Calculated properties

We ran GGA-PBE on Cu2Sb-type ZnMnSb and found that its volume is 18 Å³/atom.

When palladium tantalum sulfide (PdTa2S6) in C2/m is calculated with r²SCAN, the density is 6.47 g/cm³, the energy above competing phases is 47 meV/atom and the cohesive energy is 5.12 eV/atom.

When lead titanium tin oxide (Pb2TiSnO6) in I4mm is calculated with HSEsol, the calculated band gap is 3.5 eV.

We ran GGA-PBE on neutral copper at an interstitial site (Cu_i) in magnesium manganese sulfide (MgMnS2) in Pm (supercell of 32 atoms) and found that its largest shift of a host atom is 1.139 Å.

When half-Heusler IrHfSb is calculated with r²SCAN, the electronic permittivity is 14.17.

We ran HSE06+D3 on stibioclaudetite (SbAsO3) in P21/c (remark: without LO-TO splitting) and found that its top optical phonon is 841 cm-1.

We ran r²SCAN on rock-salt potassium fluoride and found that its volume is 19 Å³/atom. When KF (Fm-3m) is measured, the volume is 19.11 Å³/atom (diffraction).

When a 2D slab of Bi2Sb2Te5Se in Cm (number of layers: 2) is calculated with PBE+D3(BJ), the cleavage energy is 0.5 J/m2.

When BaAlH5 in Pna21 is calculated with r²SCAN, the energy of formation is -0.4 eV/atom.

When AuCuAl intermetallic in F-43m is calculated with LDA, the lowest optical phonon at the zone centre (negative if imaginary) is 165.9 cm⁻¹.

When cesium lithium phosphide (Cs2LiP) in P63/mmc is calculated with r2SCAN+rVV10, the energy of formation is -0.4 eV/atom.

We ran GGA-PBE on Ti2SiGe in Pmmm (biaxially strained by -1.2% in the (100) plane) and found that its lowest optical phonon at the zone centre (negative if imaginary) is 96.31 cm⁻¹.

When MgLi2SbH in P4/mmm is calculated with HSE06, the calculated band gap is 0.0 eV.

We ran GGA-PBEsol on defect chalcopyrite cadmium gallium telluride in I-4 and found that its energy of formation is -0.3 eV/atom.

We ran PET-OMat-S (machine-learned potential) on aluminum indium phosphide (AlInP2) in P-4m2 and found that its volume is 23 Å³/atom.

We ran LAK on Rb2ZnSeSO6 in R-3m and found that its calculated smallest direct gap is 4.769 eV.

We ran r²SCAN on copper zirconium nitride (CuZrN2) in P63/mmc and found that its density is 5.49 g/cm³ and its states at Fermi level is 0.462 per eV per atom.

When Rb3MoO5H in C2 is calculated with HSE06, the calculated least direct gap is 4.76 eV.

We ran PBE+D3(BJ) on calcium magnesium cadmium chloride (CaMgCd2Cl8) in P21/m (2/2 SL) and found that its mean distance from Mg to its 6 nearest neighbours is 2.550 Å and its mean distance from Ca to its 6 nearest neighbours is 2.706 Å.

When caesium perchlorate in P-3m1 is calculated with r²SCAN, the calculated band gap is 6.3 eV.

We ran GGA-PBEsol on rock-salt CaO in Fm-3m (at 10 GPa) and found that its calculated smallest direct gap is 3.844 eV. Experiment gives CaO (NaCl type, Fm-3m) at ambient pressure a smallest direct gap of 6.88 eV (single crystal, 2 K, direct gap at X point).

When In3PSb2 in I-4m2 (+1.5% biaxial (001) strain at constant perpendicular cell length) is calculated with B3LYP, the calculated smallest direct gap is 0.292 eV.

When Mo2TaCN2 in P-6m2 is calculated with PET-MAD-S 1.6 (machine-learned potential), the shear modulus (Hill average) is 160.9 GPa, the Young's modulus (Hill average) is 406.5 GPa, the elastic constant C11 is 490.4 GPa, the elastic constant C12 is 179.7 GPa, the elastic constant C13 is 155.3 GPa and the elastic constant C33 is 624.1 GPa.

When NaLiTeO4 in P2/m is calculated with r2SCAN+rVV10, the bulk modulus is 60 GPa.